crystal, symmetry, system, experiment, functional, remark, result
Th2CF2, P-3m1, -, -, r²SCAN, -, theoretical Eg 0.0 eV
AgVOF₄, P2₁/c, electron transport, -, r2SCAN + spin-orbit coupling, "The undoped crystal's own electrons and holes change the coefficient by 10 μV/K or more up to 10¹⁸ per cm³ at 900 K, and the second set's often at heavier doping and lower temperature too. Those values hang on the gap, and on giving electrons and holes the same relaxation time. r2SCAN usually makes a gap too narrow. HSE06 gives these bands a gap of 3.22 eV; The electrons are so heavy that they may hop rather than move in bands, which the calculation assumes", Seebeck coefficient S at T = 600 K and doping concentration 1e+18 cm⁻³ -860 μV/K; Seebeck coefficient S at T = 600 K and doping concentration 1e+19 cm⁻³ -662 μV/K; Seebeck coefficient S at T = 600 K and doping concentration 1e+20 cm⁻³ -463 μV/K; Seebeck coefficient S at T = 600 K and doping concentration 1e+21 cm⁻³ -262 μV/K
"a-BC:H (10 at.% B, 58 at.% C and 32 at.% H, mass density 2.536 g cm⁻³)", -, -, -, r2SCAN+rVV10, a learned potential made the glass; the glass is under strong stress; this method failed its lab check; its conductivities tend to be low, thermal conductivity at 600 K from Allen-Feldman theory 2.53 W/(m K)
Rb₂BaCr₂O₈, R3̄m, O vacancy defect (VO), -, HSE06, further charges may be stable, (2+/+) CTL above the VBM 2.78 eV; (2+/+) CTL below the CBM 1.69 eV; (+/0) CTL above the VBM 3.26 eV; (+/0) CTL below the CBM 1.20 eV
Mn4Al3Ge, P4/mmm, -, -, PET-OMat-S (machine-learned potential), doubtful: it relaxed to a cell whose proportions differ from the given one's by over 8%, lowest zone-centre optic mode frequency (negative when imaginary) 107.5 cm⁻¹
Y₆GeSe₂S₃, C2/m, -, -, r²SCAN, -, bulk modulus K 86 GPa
Sr₂RhIrO₆, C2/m, -, -, r²SCAN, -, elastic shear modulus 85.3 GPa; tensile modulus 219 GPa; Poisson's ratio (μ) 0.28; density ρ 7.70 g cm⁻³; bulk modulus of elasticity 164 GPa; universal anisotropy index A^U 0.52
GdCuAs₂, P4/nmm, -, -, PBEsol, -, electron-phonon resistivity at 300 K 24 uOhm cm
Tl₂MnPdBr₆, C2/m, -, -, r2SCAN+U+rVV10, -, magnitude of the Mn spin magnetic moment with spin-orbit coupling 4.47 Bohr magnetons
GaAl2Sb3, Cc, "Sm on Ga's site, in the growth that favours it most", -, r2SCAN+rVV10 with HSE06 band edges, -, "formation energy (charge 0, Fermi level at VBM) 2.59 eV; formation energy (charge -1, Fermi level at VBM) 4.12 eV; formation energy (charge -2, Fermi level at VBM) 5.91 eV"
MgAs₄, P2₁/c, -, MgAs4 (P41212): density = 4.62 g/cm³, r²SCAN, -, density ρ 4.59 g cm⁻³; cohesive energy (E_coh) 2.94 eV atom⁻¹
strontium monoaluminate (SrAl₂O₄), Pnma, -, SrAl2O4 (P21): optical gap = 6.5 eV (onset of fundamental absorption in VUV spectra), r²SCAN, -, electronic band gap at the r2SCAN level without SOC 5.18 eV
Ti4AuAsO2, P-6m2, -, -, PBEsol+DMFT, -, maximum dynamically screened moment of a d shell in the paramagnetic state 0.148 Bohr magnetons; largest instantaneous d-electron local moment 1.599 Bohr magnetons; quasiparticle mass enhancement 1/Z 1.240
Sr₂ScGaO₅, Ima2, "O vacancy defect (VO), Wyck. 8c, x/a = 0.01, y/b = 0.75, z/c = 0.25", -, HSE06, further charges may be stable, (2+/+) CTL above the VBM 3.00 eV; (2+/+) CTL below the CBM 1.51 eV; (+/0) CTL above the VBM 4.04 eV; (+/0) CTL below the CBM 0.46 eV
La2NiO5, P21/c, -, -, r2SCAN+U, -, density ρ 6.63 g cm⁻³; energy relative to competing phases 64 meV per atom; density of states at the Fermi level 0.29 per eV per atom
Sr₃Zn₃Ga₈, C2/m, -, -, r²SCAN, -, ⟨q_Bader⟩(Sr) 1.32 e; ⟨q_Bader⟩(Zn) -0.26 e; ⟨q_Bader⟩(Ga) -0.40 e
YbNiIn₄, Cmcm, -, volume = 22.15 Å³/atom (diffraction), r²SCAN, -, volume 22 Å^3/atom
Mn₅Rh₆As, Immm, -, -, r²SCAN, -, Fermi-level density of states 0.51 per eV per atom
lanthanum oxyselenide (La₂O₂Se), P3̄m1, "Tm substituting for La (TmLa), Δμ at the growth limit of lowest defect ΔHf", -, r2SCAN with HSE06 band edges, -, "formation energy (charge +1, Fermi level at VBM) 0.29 eV; formation energy (charge 0, Fermi level at VBM) 0.46 eV; formation energy (charge -1, Fermi level at VBM) 3.54 eV"
Cu₇Ti₁₀S₂₀, Cm, -, -, r²SCAN, -, net magnetic moment μ 0.0 μB per atom
Rb₃Mg₂CdF₉, P3̄m1, -, -, r²SCAN, -, Vzz(Mg) 0.084 ×10²¹ V/m²; η of the EFG at Mg 0.00; magnitude of the Mg quadrupole coupling constant 0.404 MHz; highest Mg NQR frequency 0.121 MHz; Vzz(Cd) -1.40 ×10²¹ V/m²; η of the EFG at Cd 0.00
CsPrHgSe₃, Cmcm, -, -, r2SCAN+rVV10, -, phonon free energy at 50 K 17 meV per atom; phonon free energy at 100 K 8 meV per atom; phonon free energy at 200 K -23 meV per atom; phonon free energy at 298 K -66 meV per atom; phonon free energy at 600 K -244 meV per atom; phonon free energy at 1000 K -539 meV per atom
Ba2AcPaAs4, P2/m, -, -, r2SCAN+rVV10, -, volume 32 Å^3/atom
C₉H₁₀HoN₃O₉, P1̄, -, -, r2SCAN+rVV10 shifted to the HSE06 gap, 4f levels left out, photon energy hν at the 1 per micron onset of direct absorption 4.29 eV; theoretical onset energy in excess of the band gap Eg 0.03 eV; photon energy hν at the 10 per micron onset of direct absorption 4.32 eV; coefficient of direct absorption for 589 nm light 0.00 per μm; theoretical maximum power conversion efficiency of a 0.5 μm thick solar cell from direct absorption 0.0 %